Simulation summary

PET-OMat-S (machine-learned potential) gives TiAl3-type Ga₃Ta (on the lattice of TaAl3) a stiffness matrix element C44 of 76.00 GPa, a Poisson's ratio ν_H in the Hill approximation of 0.244, a polycrystalline longitudinal sound velocity of 4.775 km s⁻¹, a v_t (polycrystal) of 2.780 km s⁻¹ and a θ_D from the mean sound velocity of 364.4 K.

MACE-MPA-0 (machine-learned potential) predicts that trigonal TaZrN₂ in P3̄m1 has a stiffness matrix element C44 of 97.40 GPa, a Poisson's ratio ν_H in the Hill approximation of 0.319, a polycrystalline longitudinal sound velocity of 6.529 km s⁻¹, a v_t (polycrystal) of 3.366 km s⁻¹ and a θ_D from the mean sound velocity of 495.3 K.

Experimentally, BaFCl (P4/nmm) at ambient pressure has a C44 of 20.4 GPa (sound velocities). PET-OMAD-S (machine-learned potential) gives zhangpeishanite (BaFCl) (at 3 GPa) a stiffness matrix element C44 of 21.17 GPa, a Poisson's ratio ν_H in the Hill approximation of 0.337, a polycrystalline longitudinal sound velocity of 4.253 km s⁻¹, a v_t (polycrystal) of 2.110 km s⁻¹ and a θ_D from the mean sound velocity of 253.9 K.

Experimentally, Bi2Mg3 (P-3m1) has a longitudinal speed of sound of 3.12 km/s (polycrystal, resonant ultrasound spectroscopy), a transverse speed of sound of 1.522 km/s (polycrystal, resonant ultrasound spectroscopy) and a Debye temperature of 175 K (single crystal, calorimetric, T^3 term of low-temperature heat capacity). DFT-LDA predicts that alpha-Bi₂Mg₃ has a stiffness matrix element C44 of 16.09 GPa, a Poisson's ratio ν_H in the Hill approximation of 0.335, a polycrystalline longitudinal sound velocity of 3.280 km s⁻¹, a v_t (polycrystal) of 1.634 km s⁻¹ and a θ_D from the mean sound velocity of 181.6 K.

DFT (PBEsol) gives tetragonal Si₂GeSn in P4̄m2 (+1% biaxial strain in the (001) plane) a stiffness matrix element C44 of 55.27 GPa, a strain energy per atom of 1.759 meV/atom, a half-trace of the in-plane stress tensor (compression negative) of 1.168 GPa, a Poisson's ratio ν_H in the Hill approximation of 0.223, a polycrystalline longitudinal sound velocity of 5.444 km s⁻¹ and a v_t (polycrystal) of 3.252 km s⁻¹.

DFT (PBEsol) predicts that rock-salt ScSb (at 4.5 GPa) has a stiffness matrix element C44 of 21.76 GPa, a Poisson's ratio ν_H in the Hill approximation of 0.302, a polycrystalline longitudinal sound velocity of 4.907 km s⁻¹, a v_t (polycrystal) of 2.614 km s⁻¹ and a θ_D from the mean sound velocity of 305.0 K.

PET-OMat-S (machine-learned potential) gives trigonal Al₂Ti₃HfC₂ in P3m1 a stiffness matrix element C44 of 96.71 GPa, a Poisson's ratio ν_H in the Hill approximation of 0.194, a polycrystalline longitudinal sound velocity of 6.916 km s⁻¹, a v_t (polycrystal) of 4.260 km s⁻¹ and a θ_D from the mean sound velocity of 571.1 K.

DFT (PBEsol) predicts that B2 InY has a stiffness matrix element C44 of 50.49 GPa and a Poisson's ratio ν_H in the Hill approximation of 0.338.

PET-OMat-S (machine-learned potential) gives tetragonal Al₃Mo₂ in I4/mmm a stiffness matrix element C44 of 76.60 GPa and a Poisson's ratio ν_H in the Hill approximation of 0.289.

DFT (PBEsol) predicts that trigonal GaSrSiH in P3m1 (+2% biaxial strain in the (0001) plane) has a stiffness matrix element C44 of 43.38 GPa, a strain energy per atom of 7.315 meV/atom, a Poisson's ratio ν_H in the Hill approximation of 0.158, a polycrystalline longitudinal sound velocity of 5.012 km s⁻¹, a v_t (polycrystal) of 3.194 km s⁻¹ and a θ_D from the mean sound velocity of 395.6 K.

DFT (PBEsol) predicts that tetragonal InTi₂ in I4/mmm has a stiffness matrix element C44 of 75.56 GPa.

MACE-MPA-0 (machine-learned potential) predicts that tetragonal In₂Ni in I4/mcm has a stiffness matrix element C44 of 27.75 GPa, a Poisson's ratio ν_H in the Hill approximation of 0.291, a polycrystalline longitudinal sound velocity of 3.744 km s⁻¹, a v_t (polycrystal) of 2.032 km s⁻¹ and a θ_D from the mean sound velocity of 253.5 K.

PET-OMat-S (machine-learned potential) gives trigonal HgZnSe₂ in P3m1 a stiffness matrix element C44 of 17.24 GPa, a Poisson's ratio ν_H in the Hill approximation of 0.325, a polycrystalline longitudinal sound velocity of 3.337 km s⁻¹, a v_t (polycrystal) of 1.698 km s⁻¹ and a θ_D from the mean sound velocity of 188.6 K.

EAM (force field) gives trigonal Mo₂Ti in P3̄m1 a stiffness matrix element C44 of 72.22 GPa, a Poisson's ratio ν_H in the Hill approximation of 0.292, a polycrystalline longitudinal sound velocity of 5.987 km s⁻¹, a v_t (polycrystal) of 3.242 km s⁻¹ and a θ_D from the mean sound velocity of 424.6 K.